Calculated properties

monoclinic Y2CoMnO6 [P2_1/c, monoclinic], neutral O vacancy (VO), Wyckoff position 4e at (0.15, 0.19, 0.45), O-rich limit by r2SCAN+U => variation of the total magnetic moment 2 μB
triclinic PdHf4Zr3O16(1 0 0) [P1, triclinic] by r2SCAN meta-GGA => surface energy σ 1.22 J/m^2
tetragonal SrRhPtSi2 [I-4m2, tetragonal] by r2SCAN meta-GGA => real permittivity ε′ at 633 nm -4.2, ε_2 at 633 nm 12
orthorhombic C6H11N2O4P [C222_1, orthorhombic] by r2SCAN+rVV10 => V/N 8.9 Å³ per atom; vs expt.: volume = 9.71 Å³/atom (293 K, diffraction)
monoclinic SrCa2CdBr8 [P2/m, monoclinic] by r2SCAN+rVV10 => principal component of the electric field gradient at the strontium site 2.22 ×10²¹ V/m², asymmetry parameter η of the Sr EFG tensor 0.84, Sr NQCC (absolute value) 16.4 MHz, Sr NQR frequency ν_NQR (highest line) 2.56 MHz, principal component of the electric field gradient at the calcium site -0.58 ×10²¹ V/m², asymmetry parameter η of the Ca EFG tensor 0.56
orthorhombic CaAuGa2Al [Imm2, orthorhombic] by r2SCAN meta-GGA => Al NQCC (absolute value) 5.71 MHz, Al NQR frequency ν_NQR (highest line) 1.70 MHz
trigonal InAlPSb [P3m1, trigonal] by DFT (PBEsol) => Hill-averaged shear modulus G_H 28.46 GPa, E_Hill 73.49 GPa, C11 100.2 GPa, C12 42.15 GPa, C13 30.53 GPa, C33 121.6 GPa
Pb(001) bonded to N-terminated MoN(11−20) by r2SCAN+rVV10 => interfacial cleavage energy 0.63 J/m^2, work of adhesion (lesser of the work of separation and twice the metal surface energy) 0.63 J/m^2, angle of contact 70 deg, separation between the metal and substrate slabs 1.94 Å